monoclinic Ni₅OF₈ (#12) by r2SCAN+U => volume per atom 11.2 Å³ per atom
monoclinic NiPtAu₂Ag₄ (#6), biaxial ε_∥ = -1.5%, (001) plane by r2SCAN => volume per atom 15.9 Å³ per atom
orthorhombic LaNi₂SbC (#63) by MACE-MPA-0 (machine-learned potential) => volume per atom 17.1 Å³ per atom
CaCuTeF (P4/nmm) by HISS+SOC => volume per atom 19.1 Å³ per atom
monoclinic C₁₀H₉BrClNO₂ (#4), at 8 gigapascals by rVV10 (remark: doubtful: the cell isn't fully relaxed) => volume per atom 8.5 Å³ per atom; vs measured: C10H9BrClNO2 (P21) at ambient pressure: volume 10.69 Å³/atom (110 K, diffraction)
cubic Y₄Pd₃PtBi₄ (#215) by r2SCAN => volume per atom 25.0 Å³ per atom
rock-salt TiC (Fm-3m), +1% uniaxial strain along [110] by MEAM (force field) => volume per atom 10.8 Å³ per atom; vs measured: unstrained TiC (Fm-3m): volume 10.13 Å³/atom (diffraction)
cubic RbSrHgBi (#216) by r2SCAN+rVV10 => volume per atom 35.4 Å³ per atom
monoclinic Ba₈PdPtAg₂ (#10) by r2SCAN => volume per atom 48.0 Å³ per atom
tetragonal Ti₂Nb₃Ru₅ (#123) by r2SCAN+rVV10 => volume per atom 15.1 Å³ per atom
hexagonal arsenic monosulfide (#194) by rev-vdW-DF2 => volume per atom 18.8 Å³ per atom; vs measured: AsS (P21/c): volume 24.99 Å³/atom (293 K, diffraction)
triclinic AuIrF₆ (#2) by r2SCAN+rVV10 => volume per atom 13.6 Å³ per atom
cubic krypton (#225), at 2 gigapascals by LDA => volume per atom 32.0 Å³ per atom
rhombohedral AuZn₅Ga₄ (#166) by SevenNet-l3i5 (machine-learned potential) => volume per atom 17.2 Å³ per atom
monoclinic AgGa₂Si₂As₅ (#9) by r2SCAN => volume per atom 22.4 Å³ per atom
rhombohedral BaAl₂Sb₂O₇ (#155) by r2SCAN+rVV10 => volume per atom 17.0 Å³ per atom
La2MnO2Se2 (P-4m2) by r2SCAN => volume per atom 21.3 Å³ per atom
CuSi2O5 (Pnma) by HSE06 => volume per atom 17.7 Å³ per atom
monoclinic Sr₄LaMn₅O₁₅ (#12) by r2SCAN+U => volume per atom 11.2 Å³ per atom
tetragonal Hg₂SiTe₄ (#82) by r2SCAN+rVV10 => volume per atom 32.0 Å³ per atom
HfVSnS6 (P3m1), spins ferromagnetic by rev-vdW-DF2 => volume per atom 20.8 Å³ per atom
monoclinic Y₃AuIn₃ (#12) by r2SCAN => volume per atom 26.1 Å³ per atom
cubic TaRu₄Au (#216) by r2SCAN => volume per atom 15.3 Å³ per atom
orthorhombic Sr₃Ir₂In₂ (#57) by r2SCAN => volume per atom 27.3 Å³ per atom